| Crystal | Symmetry | System | Theory | Remark | Magnetic moment [μB per atom] | measured |
|---|---|---|---|---|---|---|
| GaMoO4 | I41md | - | r2SCANh | - | 0.00 | - |
| KRhIO6 | P312 | - | r2SCAN meta-GGA | - | 0.11 | - |
| SrScPuO$_6$ | P$\bar{3}$1c, no. 163 | - | r2SCAN+U | - | 0.11 | - |
| Cr$_2$HfTaC$_2$N$_2$ | C2/m, no. 12 | - | HSE06 hybrid DFT | - | 0.63 | - |
| Hf$_5$BN$_4$ | I4/m, no. 87 | - | r2SCAN meta-GGA | - | 0.00 | - |
| XA-type Fe$_2$CoSi | - | +2% equibiaxial strain in (001) | HSE12s | doubtful: the run may have ended in a false, metastable or unconverged electronic or spin state | 1.85 | unstrained Fe2CoSi (F-43m): saturation moment per atom = 1.3 μB (polycrystal, 1.8 K, SQUID magnetometry) |
| Ti$_2$AgC | P$\bar{3}$m1, no. 164 | - | r2SCAN meta-GGA | - | 0.00 | - |
| MgCr2Ir3 | P4/mmm | - | r2SCAN meta-GGA | - | 0.00 | - |
| Nb$_5$Fe$_4$Si$_4$ | I4/m, no. 87 | - | r2SCAN meta-GGA | - | 0.00 | - |
| TiW$_2$Mn | F$\bar{4}$3m, no. 216 | - | r2SCAN meta-GGA | - | 0.00 | - |
| GdNi | Cmcm, no. 63 | - | RPBE | in its own antiferromagnetic order | 0.00 | saturation moment per atom = 3.7 μB (bulk magnetization) |
| RuLaBa<sub>2</sub>O<sub>6</sub> | P-1 | - | r2SCAN meta-GGA | - | 0.30 | - |